{"compound": "Sm3Cu3Sb4 (samarium copper antimonide)", "space_group": "I-43d", "method": "r²SCAN", "remark": "4f levels left out", "energy above hull [meV/atom]": 0.0, "density [g/cm³]": 8.31, "formation energy with spin-orbit coupling [eV/atom]": -0.878}
{"compound": "Ca2AgRh3O8", "space_group": "R3m", "method": "r²SCAN", "distance to the next valence band of its spin [eV]": 0.00}
{"compound": "Mn-Fe-Rh compound MnFe3Rh4", "space_group": "P4/mmm", "method": "r²SCAN", "formation energy [eV/atom]": -0.31}
{"compound": "Zr2AlSi (zirconium aluminum silicide)", "space_group": "P21/m", "method": "r²SCAN", "electrons per atom (filled shells, Zr 4d)": 3.2, "band centre from the Fermi level (filled shells, Zr 4d) [eV]": -1.73, "electrons per atom (filled shells, Al 3p)": 2.3, "band centre from the Fermi level (filled shells, Al 3p) [eV]": -2.62, "electrons per atom (filled shells, Si 3p)": 3.0, "band centre from the Fermi level (filled shells, Si 3p) [eV]": -3.09}
{"compound": "AlSiCN", "space_group": "P3m1", "system": "-3% biaxial strain parallel to (11-20)", "method": "mBJ", "theoretical band gap [eV]": 4.21}
{"compound": "ScRh2Sb2", "space_group": "Pmmn", "method": "r²SCAN", "states at the Fermi level per eV per atom of its element (Sc 3d)": 0.45, "states at the Fermi level per eV per atom of its element (Rh 4d)": 0.52, "states at the Fermi level per eV per atom of its element (Sb 5s)": 0.043, "states at the Fermi level per eV per atom of its element (Sb 5p)": 0.37}
{"compound": "CoRu–a-ZrO2 interface", "method": "r²SCAN with HSE06 band edges", "remark": "a learned potential made the glass; doubtful", "hole barrier [eV]": 3.39}
{"compound": "C4F12O5Sb2", "space_group": "C2/c", "system": "P = 1 GPa", "experiment": "C4F12O5Sb2 (C2/c) at ambient pressure: volume = 14.76 Å³/atom (diffraction)", "method": "rVV10", "volume [Å³/atom]": 13.2}
{"compound": "LiTlYBr5 (lithium thallium yttrium bromide)", "space_group": "C2/c", "method": "r²SCAN+rVV10", "field gradient Vzz (Li) [×10²¹ V/m²]": 0.029, "field gradient's asymmetry (Li)": 0.96, "quadrupole coupling size (Li) [MHz]": 0.028, "highest NQR line (Li) [MHz]": 0.016, "field gradient Vzz (Tl) [×10²¹ V/m²]": 13.6, "field gradient's asymmetry (Tl)": 0.57}
{"compound": "amorphous W72Y15N13", "method": "r²SCAN", "remark": "a learned potential made the glass; the alloy has partly unmixed; this method failed its lab check", "total thermal conductivity (600 K) [W/(m K)]": 8.30}
{"compound": "Zr-Tc-Cu compound Zr3Tc2Cu", "space_group": "P4/mmm", "method": "r²SCAN", "field gradient Vzz (Tc) [×10²¹ V/m²]": 3.78, "field gradient's asymmetry (Tc)": 0.00, "quadrupole coupling size (Tc) [MHz]": 11.8, "highest NQR line (Tc) [MHz]": 1.97, "field gradient Vzz (Cu) [×10²¹ V/m²]": -2.42, "field gradient's asymmetry (Cu)": 0.00}
{"compound": "KVF6 (potassium vanadium fluoride)", "space_group": "R-3", "method": "r²SCAN", "formation energy [eV/atom]": -3.11}
{"compound": "Ni0.125Mg0.875O", "space_group": "Fm-3m", "system": "random substitutional alloy", "method": "r²SCAN+U", "formation energy [eV/atom]": -2.82}
{"compound": "RbNaPuO3 (rubidium sodium plutonium oxide)", "space_group": "P21/m", "method": "HSE06", "theoretical least direct gap [eV]": 3.24}
{"compound": "Ba2VSi2O8", "space_group": "P4bm", "method": "r²SCAN+U", "Curie Weiss temperature [K]": -0.86}
{"compound": "Nb3Co3C (niobium cobalt carbide)", "space_group": "Fd-3m", "method": "r²SCAN", "formation energy [eV/atom]": -0.25}
{"compound": "MgB2C2", "space_group": "Cmce", "method": "Boltzmann equation in r²SCAN", "share of the lattice thermal conductivity that is tunnelling between modes at 300 K by the Boltzmann equation in r2SCAN [%]": 7.29, "ratio of the best direction's lattice thermal conductivity to the worst's at 300 K by the Boltzmann equation in r2SCAN": 3.25, "lattice thermal conductivity in its worst direction at 300 K by the Boltzmann equation in r2SCAN [W/(m K)]": 10.72, "mean width of the phonons, as a share of their frequency, at 300 K by the Boltzmann equation in r2SCAN [%]": 0.75, "mean lattice thermal conductivity in r2SCAN at 300 K [W/(m K)]": 25.2}
{"compound": "Hf2Te(100) on top of YCrO3(100)", "method": "r²SCAN+rVV10", "shortest distance across [Å]": 2.03, "interface dipole [eV]": 0.30}
{"compound": "Ni-Rh-Al compound NiRh2Al4", "space_group": "R-3m", "method": "r²SCAN", "bulk modulus [GPa]": 166}
{"compound": "ordered Cs0.5Li0.5F", "space_group": "C2/c", "method": "r²SCAN", "bulk modulus [GPa]": 32}
{"compound": "La2MgCoSb", "space_group": "P4/mmm", "method": "r²SCAN+rVV10", "electrons per atom (filled shells, Sb 5s)": 1.6, "band centre from the Fermi level (filled shells, Sb 5s) [eV]": -8.93, "electrons per atom (filled shells, Sb 5p)": 4.0, "band centre from the Fermi level (filled shells, Sb 5p) [eV]": -2.12}
{"compound": "ZnFe3(P2O7)2", "space_group": "P21/c", "method": "r²SCAN+U", "density [g/cm³]": 4.05, "energy above competing phases [meV/atom]": 50}
{"compound": "Cs2BaThSe4 (cesium barium thorium selenide)", "space_group": "P2/m", "method": "r²SCAN+rVV10", "hole mass (along b) [m_e]": 0.73, "hole mass (at 4° from the normal to the bc plane) [m_e]": 0.99, "hole mass (at 4° from c) [m_e]": 1.8}
{"compound": "Aurivillius-phase CaBi2Ta2O9", "space_group": "Cmc21", "system": "Mn_Ta, under the most favorable growth conditions for the defect", "method": "r²SCAN with HSE06 band edges", "remark": "further charges may be stable", "formation energy with Fermi level at valence band top (charge 0) [eV]": 1.57, "formation energy with Fermi level at valence band top (charge -1) [eV]": 2.44, "formation energy with Fermi level at valence band top (charge -2) [eV]": 5.03, "formation energy with Fermi level at valence band top (charge -3) [eV]": 8.19}
{"compound": "Hg2(AsO4)F", "space_group": "C2/c", "method": "r²SCAN", "volume [Å³/atom]": 15.4}
{"compound": "NaNiIO6", "space_group": "P312", "method": "r²SCAN", "mean longitudinal polar phonon [meV]": 54}
{"compound": "Mg-Ti-Rh compound MgTi2Rh3", "space_group": "P4/mmm", "method": "r²SCAN", "nearest neighbours (Ti–Rh) [Å]": 2.59, "nearest neighbours (Mg–Rh) [Å]": 2.76}
{"compound": "NaTaO2", "space_group": "P63/mmc", "method": "LDA", "elastic constant C13 [GPa]": 68.21, "elastic constant C33 [GPa]": 276.3, "elastic constant C44 [GPa]": 90.57, "Poisson's ratio (Hill average)": 0.221, "longitudinal speed of sound in a polycrystal [km/s]": 6.063, "transverse speed of sound in a polycrystal [km/s]": 3.627}
{"compound": "Mg-In-Bi compound MgIn4Bi", "space_group": "Cmcm", "method": "r²SCAN", "states at the Fermi level per eV per atom of its element (In 5s)": 0.11, "states at the Fermi level per eV per atom of its element (In 5p)": 0.43, "states at the Fermi level per eV per atom of its element (Bi 6s)": 0.047, "states at the Fermi level per eV per atom of its element (Bi 6p)": 0.42}
{"compound": "Ti-Ru-Bi compound Ti4RuBi2", "space_group": "I4/mcm", "method": "r²SCAN", "formation energy [eV/atom]": -0.34}
{"compound": "ordered ZnTe0.125Se0.875", "space_group": "F-43m", "system": "Te_i", "method": "r²SCAN with HSE06 band edges", "transition level above valence band (+2/+1) [eV]": 0.22, "transition level below conduction band (+2/+1) [eV]": 1.91}
{"compound": "Cu2AuGe", "space_group": "Pmma", "method": "r²SCAN", "volume [Å³/atom]": 15.8}